Calculated properties

r²SCAN+rVV10 run on Pb2(C2O4)Br2 [C2/m] finished: energy above hull = 45 meV/atom, cohesive energy = 4.86 eV/atom, density = 6.36 g/cm³, formation energy with spin-orbit coupling = -1.194 eV/atom
DFT-r2SCAN run on Co5NiO8 [F-43m] finished: net magnetic moment = 1.50 μB/atom
DFT-r2SCAN run on KSn2(PO4)3 [R-3] finished: mean on site force constant (K) = 42 N/m, mean on site force constant (Sn) = 458 N/m, mean on site force constant (P) = 1027 N/m, mean on site force constant (O) = 363 N/m
DFT-r2SCAN run on ScHfZnAl [P4mm] finished: magnetisation = 0.022 T, spin polarisation at Fermi level = 25 %
r²SCAN shifted to the HSE06 gap run on NaAg2AlF8 [C2/m] finished: refractive index at long wavelengths = 1.61, electronic permittivity = 2.58, refractive index at 589 nm = 1.67, birefringence at long wavelengths = 0.225, birefringence at 589 nm = 0.273, Abbe number = 8.2
DFT-r2SCAN run on LaTaO4 [Pbca], +1.2% (001) biaxial strain finished: volume = 14.0 Å³/atom; vs measured: unstrained LaTaO4 (Pbca): volume = 13.66 Å³/atom (diffraction)
r²SCAN+rVV10 run on Rb4LaCe3Te8 [R-3m] finished: volume = 39.9 Å³/atom
PBEsol+DMFT at 600 K with a fixed double counting run on Co4Ni [P21/m] finished: magnetic ions' share of the states at the poorer edge of the gap by DMFT, taken as 0 if there is no gap or a wide band sets it = 0.00 %
DFT-r2SCAN run on wurtzite-stannite Cu2MgSiSe4(1 2 0) surface, top layer CuSe, then MgSe and Se, from the bulk band edges finished: surface ionization energy = 4.96 eV
DFT-r2SCAN run on CrO3 [Ama2] (remark: signs depend on the cell's orientation) finished: second-harmonic coefficient (d31) = 9.29 pm/V, second-harmonic coefficient (d32) = 0.68 pm/V, second-harmonic coefficient (d33) = -0.32 pm/V
DFT-r2SCAN run on Ba3AlN3 [P63/m], calculated at 300 K finished: lattice thermal conductivity = 2.6 W/(m K), isotopically pure lattice thermal conductivity = 2.6 W/(m K), lattice thermal conductivity in 100 nm grains = 1.8 W/(m K), lattice thermal diffusivity = 1.7 mm²/s, isochoric heat capacity = 1.52 MJ/(m³ K), heat capacity weighted anharmonic linewidth percent of frequency = 3.4
r²SCAN+U+rVV10 run on NiTeF2 [R-3m] finished: site moments (Ni) = 1.75 μB, site moments (F) = 0.09 μB
DFT-HSE06 run on MoWO6 [P4/n] finished: lowest optical phonon at the zone centre (negative if imaginary) = -225.0 cm⁻¹
DFT-r2SCAN run on ZnBeGe2N4 [Pc] finished: density = 5.56 g/cm³, energy above competing phases = 22 meV/atom, cohesive energy = 4.53 eV/atom
DFT (LDA) run on FeRh4Si2 [R-3m] finished: density of states within about 0.2 eV of the Fermi level = 0.541 states/eV per atom, spin polarisation near the Fermi level = -24.54 %, largest spin moment on one atom = 2.833 μB
DFT-r2SCAN run on SrZn4Si2 [Cmmm] finished: reflectance (450 nm) = 62 %, reflectance (550 nm) = 61 %, reflectance (633 nm) = 57 %, reflectance (650 nm) = 56 %
r²SCAN+rVV10 with HSE06 band edges run on single-layer BiOCl on a Sc (0001) electrode (remark: the sheet didn't stay whole; this method failed a lab check: a barrier's change between two contacts, against spectra) finished: hole barrier = 3.35 eV
DFT-r2SCAN run on CuScSnSeS2 [Cmcm] finished: field gradient Vzz (Cu) = 2.77 ×10²¹ V/m², field gradient's asymmetry (Cu) = 0.74, quadrupole coupling size (Cu) = 14.7 MHz, highest NQR line (Cu) = 8.01 MHz, field gradient Vzz (Sc) = 1.27 ×10²¹ V/m², field gradient's asymmetry (Sc) = 0.29
DFT-r2SCAN run on BiSb3O2S4 [Cm] finished: median energy of the optical transitions = 3.956 eV
DFT-r2SCAN run on Na3LiWO5(0 1 1) surface [P-1] finished: surface energy = 0.62 J/m2
r²SCAN+rVV10 run on Cu2O (110) with a cubic ZnS (110) overlayer finished: work of separation = 0.88 J/m², shortest distance across = 2.02 Å, interface dipole = 0.25 eV
r²SCAN+rVV10 run on CuAuInAlSe4(1 1 0) surface [I-4] finished: surface energy = 0.66 J/m2
r²SCAN+U run on Sr2YCu2CoO7 [Ima2] finished: nearest neighbours (Co–O) = 1.82 Å, nearest neighbours (Cu–O) = 1.92 Å, nearest neighbours (Y–O) = 2.37 Å, nearest neighbours (Sr–O) = 2.42 Å
r²SCAN with HSE06 band edges run on Y2WO6 [P212121], Mg on Y's site, site 4a at 0.02 0.1 0.47, in the growth that favours it most finished: formation energy with Fermi level in mid gap = 0.80 eV
DFT-r2SCAN run on HoCuIn [P-62m] finished: rms displacement along one axis at 298 K (Ho) = 0.086 Å, rms displacement along one axis at 298 K (Cu) = 0.097 Å, rms displacement along one axis at 298 K (In) = 0.087 Å
DFT-r2SCAN run on YCuZnAs2 [P3m1] finished: percent change of axes for 1 percent of volume (a) = 0.32, percent change of axes for 1 percent of volume (c) = 0.35
r²SCAN+rVV10 with HSE06 band edges run on Ba2TiO4 (001) deposited on CuGaS2 (101), lattice match 2 finished: valence offset (film less substrate) = -2.07 eV, conduction offset (film less substrate) = 1.51 eV
r²SCAN+rVV10 run on Ag2PtBr8 [C2/m] finished: energy above hull = 77 meV/atom, cohesive energy = 2.47 eV/atom, density = 5.10 g/cm³, formation energy with spin-orbit coupling = -0.257 eV/atom
DFT-r2SCAN run on SrAg2SnF8 [P2/m] finished: mean Bader basin volume (Ag) = 20.1 Å³, mean Bader basin volume (Sr) = 17.2 Å³, mean Bader basin volume (Sn) = 9.4 Å³, mean Bader basin volume (F) = 14.1 Å³
DFT-r2SCAN run on HfNiRuAl [F-43m] finished: sizes of spin moments (with spin-orbit coupling, Ni) = 0.38 μB, sizes of spin moments (with spin-orbit coupling, Ru) = 0.18 μB, net spin moment (with spin-orbit coupling) = 0.56 μB per formula unit
r²SCAN+rVV10 run on Hf–Zr–O glass (19.3 at.% Hf, 14 at.% Zr and 66.7 at.% O) (remark: a learned potential made the glass) finished: mean Born charge (Hf) = 5.01 e, mean Born charge (O) = -2.52 e, mean Born charge (Zr) = 5.10 e
DFT-PBEsol run on Cs2ThPbSeS3 [Pm] finished: lowest optical phonon at the zone centre (negative if imaginary) = 35.16 cm⁻¹, mean electronic relative permittivity = 5.888, long-wavelength refractive index (mean over directions) = 2.427